Computed values

r2SCAN with HSE06 band edges gives Eu on In's site in PtIn6Ge2O9 (space group Fm-3m) a unpaired electrons (charge +2) of 6, a unpaired electrons (charge +1) of 7, a unpaired electrons (charge 0) of 8 and a unpaired electrons (charge -1) of 7.
HSE06 predicts that CaLa2IrO6 (space group P21/c) has a calculated band gap of 1.5 eV.
HSE06 predicts that AgSb2As (space group P4mm) has a calculated band gap with spin-orbit coupling of 0.00 eV.
SevenNet-l3i5 (machine-learned potential) gives In2PtAg (space group P4/mmm) (remark: doubtful: it relaxed to a cell whose proportions differ from the given one's by over 8%; without LO-TO splitting) a highest zone-center phonon of 144 cm⁻¹.
r2SCAN+U gives NiPtF6 (space group P-31c) a vibrational free energy (50 K) of 58 meV/atom, a vibrational free energy (100 K) of 57 meV/atom, a vibrational free energy (200 K) of 46 meV/atom, a vibrational free energy (298 K) of 27 meV/atom, a vibrational free energy (600 K) of -68 meV/atom and a vibrational free energy (1000 K) of -250 meV/atom.
r2SCAN+rVV10 gives Ag3CoCu6Al2 (space group Cm) a density of states within about 0.4 eV of the Fermi level of 0.315 states/eV per atom, a spin polarisation near the Fermi level of -8.23 % and a largest spin moment on one atom of 1.985 μB.
r2SCAN predicts that V8Sn (space group I4/mmm) has a log moment slope with log volume of 15.3 and a hydrostatic bulk modulus of 162 GPa.
Experimentally, MgTe (P63mc) has a volume of 32.42 Å³/atom (diffraction). r2SCAN+D3(BJ) predicts that magnesium telluride (space group P4/nmm) has a volume of 31 Å³ per atom.